Simulation summary

1. Hg1 Te3 Tl4 in I4/mcm: r²SCAN+rVV10 calculated density 9.54 g/cm³, cohesion energy 2.48 eV per atom, electronic density of states at the Fermi level N(EF) 0.25 per eV per atom
2. Al1 Li2 Sb1 in F-43m, wavelength: 250, thickness: 10: PBEsol, from the optical spectrum ωp,intra 4.86 eV
3. Y2Cu2In in P4/mbm: DFT-r2SCAN bandwidth of hyperbolic dispersion 0.00 eV, chroma 6, L* 73, a* 6, b* value 0.00, smallest eigenvalue of the plasma frequency tensor 3.35 eV
4. Be1 Cd4 Te5 in Imm2: an optimally tuned hybrid with spin-orbit coupling computed band gap Eg 1.9 eV
5. Cs1 I2 K5 O2 in P4/mmm: r²SCAN+rVV10 (remark: without LO-TO splitting) top zone-centre optical mode 271 cm⁻¹
6. NiMnF4 in C2/m: r²SCAN+U (remark: the magnetic order is undecided) magnetization M 0.5 μB/atom
7. Cl1 Na1: DFT-HSE06 computed band gap Eg 6.6 eV [experiment: band gap 8.5 eV]
8. La1 Mg2 Pd1 in Cmcm: DFT-PBE calculated density 5.09 g/cm³, formation energy with respect to competing phases -31 meV atom⁻¹, cohesion energy 3.27 eV per atom, electronic density of states at the Fermi level N(EF) 0.60 per eV per atom
9. Al1 As1, +1% uniaxial deformation along [111], cell otherwise fixed: DFT-PBEsol computed band gap Eg 1.3 eV [experiment: unstrained Al1 As1 (F-43m): band gap 2.17 eV (300 K)]
10. Ca1 S1 Se4 Zn4 in Imm2: DFT-HSE06 E_f -1.1 eV per atom
11. Cl2 I3 Sc1 in C2/c: r²SCAN+rVV10 atomic volume 38 Å^3/atom
12. Br4 Ge2 I1 Tl1 in I4/mcm: an optimally tuned hybrid with spin-orbit coupling computed band gap Eg 2.6 eV